First-principles data

| Crystal | Space group | System | observed | Method | Remark | Calculated widest DOS gap near the Fermi level EF [eV] | Calculated E_LUMO − E_HOMO [eV] |
|---|---|---|---|---|---|---|---|
| Ga7InSe6S2 | P3m1 | cadmium replacing indium (Cd_In), site fraction 1/4 | - | HSE06+D3(BJ) | - | 1.272 | 0.000 |
| TlNa2As | P2_1/m | neutral hydrogen interstitial (H_i), 32 atoms/cell | - | HSE06 | - | 0.581 | 0.000 |
| PbSe2 (lead diselenide) | I4/mcm | zirconium replacing lead (Zr_Pb), site fraction 1/8 | - | SCAN+rVV10 | - | 0.242 | 0.000 |
| cubic barium zirconium oxide | Pm-3m | - | band gap = 5.1 eV (powder, UV-vis diffuse reflectance) | B3PW91 | - | 5.049 | 5.049 |
| AlCdSbSe | R3m | - | - | DD-r²SCANH | doubtful: differences from other cells or methods may come from unequal k-meshes, smearings or other settings | 1.460 | 1.460 |
| Ga4In4P7As | P1 | - | - | HSE06 | - | 1.488 | 1.488 |
| ZnHgTe2 | Pna2_1 | neutral mercury vacancy (V_Hg), 32 atoms/cell | - | HSE06 | - | 1.115 | 0.000 |
| zinc-blende magnesium telluride | - | phosphorus replacing tellurium (P_Te), site fraction 1/16 | undoped MgTe (F-43m): band gap = 3.6 eV | PBEsol | - | 2.314 | 0.000 |
| zinc-blende ZnS | F-43m | selenium replacing zinc (Se_Zn), site fraction 1/27 | undoped ZnS (sphalerite, F-43m): band gap = 3.6 eV (at Γ) | B1WC | - | 2.299 | 2.299 |
| Sn2LiNaBr6 | R3 | - | - | GW (G0W0 from r²SCAN) | - | 3.569 | 3.569 |
| GaLiK2As2 | Cmce | - | - | PBEsol | - | 0.856 | 0.856 |
| CdPt3O6 | Cmmm | zinc replacing cadmium (Zn_Cd), site fraction 1/4 | - | HSE06 | - | 1.266 | 1.266 |